Simulation summary

* Li4OsTaO7 in P1: r²SCAN cell volume per atom 9.9 Å³ per atom
* titanium monoboride (TiB) in Cmcm: r²SCAN crystal density 4.60 g/cm³, decomposition energy ΔEd (compound minus competing phases) 5 meV atom⁻¹, cohesive energy of the solid 6.33 eV per atom, DOS(EF) 0.46 per eV per atom [experimental value: TiB (Pnma): density 4.565 g/cm³ (X-ray density), cohesive energy 279 kcal/mol (298 K)]
* BaAlSbO in P63mc: G₀W₀@r²SCAN (with r²SCAN's spin-orbit coupling added) computed min. direct gap (G0W0, incl. SOC) 2.68 eV, computed G₀W₀+SOC gap difference Eg(direct) − Eg(fundamental) 0.34 eV
* RbCr2SbSe2 in P-6m2: r²SCAN+rVV10 highest magnetic moment on any atom 3.20 μ_B, magnetic polarization J 0.00 T, E(lowest non-FM order) − E(FM) -42 meV per magnetic atom
* Ba2MoO4 in Immm: r²SCAN+U ΔEf -2.72 eV per atom
* Ho4OsAl3 in Im-3m: a learned potential, on a structure that the potential relaxed and DFT didn't MLIP-relaxed volume (no DFT relaxation) 21.39 Å³ per atom, formation energy from a machine-learning potential on its own relaxed structure without DFT relaxation -0.373 eV per atom, machine-learned force field energy above the hull of competing phases (MLFF-optimised geometry, not optimised by DFT) 104 meV atom⁻¹
* GaBAsSb in R3m: r²SCAN min. optical phonon freq. at Γ (imag. as negative) 76.48 cm⁻¹
* KAuI3 in P21/c: r²SCAN+rVV10 cell volume per atom 37.8 Å³ per atom [experimental value: volume 39.01 Å³/atom (diffraction)]